Computed values

SrZnC2O6 in R-3, rhombohedral
functional: HSE06
calculated least direct gap: 6.84 eV

Tl2Hg3Se4 in C2/c, on the r2SCAN+rVV10 structure
functional: GLLB-SC
calculated least direct gap: 1.98 eV
experimental value: optical gap 1.57 eV (at an unstated temperature)

KN2SO2F5 in P21/m
functional: HSE06
calculated least direct gap: 5.54 eV
calculated band gap with spin-orbit coupling: 5.49 eV

PbFeO(BO3) in Pnma
functional: PBE
calculated least direct gap: 0.51 eV

C10H18P2Pb in C2/c, monoclinic
functional: HSE06
calculated least direct gap: 2.57 eV
calculated band gap with spin-orbit coupling: 2.42 eV
calculated least direct gap with spin-orbit coupling: 2.42 eV

Mn2Fe(CN)6 in P-31m
functional: HSE06
calculated least direct gap: 4.93 eV

Ni3Hf3As4 in I-43d, cubic
functional: HSE06
calculated least direct gap: 1.37 eV
calculated band gap with spin-orbit coupling: 1.19 eV
calculated least direct gap with spin-orbit coupling: 1.33 eV

PaNiCd2O6 in C2/m, monoclinic
functional: HSE06
calculated least direct gap: 2.32 eV
calculated band gap with spin-orbit coupling: 2.08 eV